Calculated properties

Compound & Space group & System & Theory & Remark & Result & experimental value \\
\hline
Cs6GaSb3 & P21/m & - & HSE06 & - & calculated minimum direct energy gap 1.35 eV; calculated band gap including spin-orbit coupling 1.16 eV; calculated SOC-corrected minimum direct gap 1.27 eV & - \\
LaPdIrO6 & P-31c & - & HSE06 & - & calculated minimum direct energy gap 1.58 eV & - \\
rhombohedral Li2TiMoO6 & R3 & - & r²SCANh & - & calculated minimum direct energy gap 4.45 eV; calculated band gap including spin-orbit coupling 4.40 eV; mass per unit volume 4.06 g cm⁻³; decomposition energy (negative if stable) 56 meV per atom & - \\
rhombohedral Rb3Tl3MgCl8 & R-3m & - & HSE06 & - & calculated minimum direct energy gap 4.80 eV; calculated band gap including spin-orbit coupling 4.55 eV; calculated SOC-corrected minimum direct gap 4.55 eV & - \\
Tl4Ta2S11 & P-1 & on the r2SCAN+rVV10 structure & r²SCAN0 & - & calculated minimum direct energy gap 3.04 eV & - \\
orthorhombic CuP4S3Br & Cmce & - & HSE06 & - & calculated minimum direct energy gap 2.74 eV; calculated band gap including spin-orbit coupling 2.65 eV & - \\
orthorhombic B6H10 & Cmc21 & - & HSE06 & - & calculated minimum direct energy gap 4.77 eV; calculated band gap including spin-orbit coupling 4.77 eV & - \\
triclinic RbZnBP2O8 & P-1 & - & HSE06 & - & calculated minimum direct energy gap 7.04 eV; calculated band gap including spin-orbit coupling 6.99 eV & - \\
C2H5N2Cl & Cmc21 & - & r²SCAN+rVV10 & - & calculated minimum direct energy gap 5.26 eV & - \\
trigonal KRuInH6 & P312 & - & HSE06 & - & calculated minimum direct energy gap 3.33 eV; calculated band gap including spin-orbit coupling 3.23 eV & - \\
trigonal Ba5Nb4O15 & P-3m1 & - & rev-vdW-DF2 & - & calculated minimum direct energy gap 2.78 eV & smallest direct gap = 3.9 eV (powder, diffuse reflectance) \\
trigonal Cs3Bi2I6Cl3 & P-3m1 & cell and ions relaxed in r2SCAN+rVV10 & CAM-B3LYP & - & calculated minimum direct energy gap 5.11 eV & band gap = 2.07 eV \\
orthorhombic SnTe & Pnma & - & HSE06 & - & calculated minimum direct energy gap 0.93 eV & SnTe (NaCl type, Fm-3m): band gap = 0.3 eV \\
monoclinic Y2MgRhO6 & P21/c & - & HSE06 & - & calculated minimum direct energy gap 1.66 eV & - \\
monoclinic BaGa2MoS6 & Pc & - & r²SCAN & - & calculated minimum direct energy gap 0.72 eV & - \\
TlDyS2 & R-3m & - & HSE06 & 4f levels left out & calculated minimum direct energy gap 3.20 eV; calculated band gap including spin-orbit coupling 1.93 eV; calculated SOC-corrected minimum direct gap 3.13 eV & - \\
monoclinic SrBiBS4 & C2/m & - & HSE06 & - & calculated minimum direct energy gap 2.55 eV; calculated band gap including spin-orbit coupling 2.07 eV; calculated SOC-corrected minimum direct gap 2.32 eV & - \\
Sr2PdO3 & Immm & - & GW (G0W0 from r²SCAN) & - & calculated minimum direct energy gap 2.56 eV; quasiparticle weight at the valence band maximum 0.74; Z(CBM) 0.76; calculated band gap including spin-orbit coupling 2.16 eV; calculated SOC-corrected minimum direct gap 2.56 eV & - \\
Ca5SiO4(PO4)2 & P212121 & - & HSE06 & - & calculated minimum direct energy gap 6.67 eV; calculated band gap including spin-orbit coupling 6.63 eV & Ca5SiO4(PO4)2 (Pnma): optical gap = 5.16 eV (powder, diffuse reflectance) \\
KLaReTcO6 & C2/m & - & HSE06 & - & calculated minimum direct energy gap 2.09 eV; mass per unit volume 7.48 g cm⁻³; decomposition energy (negative if stable) 47 meV per atom & - \\
monoclinic ZrTeSe & C2/m & - & HSE06 & - & calculated minimum direct energy gap 0.44 eV; calculated band gap including spin-orbit coupling 0.00 eV & - \\
orthorhombic Th2Se5 & Pbcn & single point on the r2SCAN geometry & HSE06 & - & calculated minimum direct energy gap 1.39 eV & - \\
orthorhombic ZrSnS3 & Pnma & - & GW (G0W0 from r²SCAN) & - & calculated minimum direct energy gap 1.80 eV; quasiparticle weight at the valence band maximum 0.76; Z(CBM) 0.76; calculated band gap including spin-orbit coupling 1.80 eV; calculated SOC-corrected minimum direct gap 1.80 eV & band gap = 1.21 eV (powder, optical measurement), band gap = 1.16 eV (powder, optical measurement) \\
rhombohedral VSiSe3 & R-3 & - & HSE06 & - & calculated minimum direct energy gap 1.80 eV & - \\